First-principles data

C₂₆H₂₄Cl₂CoN₈O₁₀S₂ (space group No. 2); r²SCAN+rVV10; theoretical VBM–CBM gap 1.65 eV
Ba₃BeN₂Se (space group No. 123); HISS+SOC; theoretical VBM–CBM gap 1.06 eV
NdCuTe2 (space group P21/c); r²SCAN+rVV10 (remark: 4f levels left out); theoretical VBM–CBM gap 0.73 eV
SrMnO₂ (space group No. 29); r2SCAN; theoretical VBM–CBM gap 1.19 eV
Cm₄VO₄Se₄ (space group No. 12); HSE06; theoretical VBM–CBM gap 1.84 eV
In₅GaSb₃As₃ (space group No. 8); HSE06; theoretical VBM–CBM gap 0.00 eV
CaYCuTe₃ (space group No. 63); HSE06; theoretical VBM–CBM gap 1.13 eV
ScBi3V2O9 (space group C2/m); PBEsol+DMFT; theoretical VBM–CBM gap 0.00 eV
SnSi₇ (space group No. 8), (001) biaxial strain, ε = -1.6%; GW (G0W0 from HSE06); theoretical VBM–CBM gap 0.72 eV
K4AuCl3 (space group Pm-3m); N12-SX; theoretical VBM–CBM gap 4.47 eV
wurtzite AlAs (space group No. 186); HSE06; theoretical VBM–CBM gap 2.39 eV; vs observed: AlAs (phase not stated): band gap = 2.2 eV (at 0 or 4 K)
Pd6Cu5Zn (space group Cmmm); r2SCAN; theoretical VBM–CBM gap 0.00 eV
ZrMnPt₂ (100) (space group No. 119), t_film = 7.8 Å; HSE06; theoretical VBM–CBM gap 0.00 eV
Hg2CdTe3 (space group I4/mmm); LDA; theoretical VBM–CBM gap 0.00 eV
CsVO2(SO4) (space group Pbcm); r2SCAN; theoretical VBM–CBM gap 2.11 eV
Si₃N₄ (space group No. 146); r2SCAN; theoretical VBM–CBM gap 3.97 eV; vs observed: Si3N4 (amorphous): band gap = 5.0 eV (298 K)
SrAl2O4 (space group P21); r²SCANh; theoretical VBM–CBM gap 5.79 eV; vs observed: band gap = 6.5 eV
rock-salt YN, (001) biaxial strain, ε = +0.5%; r2SCAN; theoretical VBM–CBM gap 0.56 eV; vs observed: unstrained YN (Fm-3m): band gap = 1.5 eV
Ru₅Al₆Ge (space group No. 71); r2SCAN; theoretical VBM–CBM gap 0.00 eV
KS₉ (space group No. 4); HSE06; theoretical VBM–CBM gap 2.58 eV
RbCrSnS₄ (space group No. 6); HSE06; theoretical VBM–CBM gap 2.03 eV
CaCrAs2O7 (space group P21/c); r²SCAN+U; theoretical VBM–CBM gap 1.56 eV
Zr₄NiP (space group No. 97); r2SCAN; theoretical VBM–CBM gap 0.00 eV
Co4Hf2Si3Ge (space group Amm2); LDA; theoretical VBM–CBM gap 0.00 eV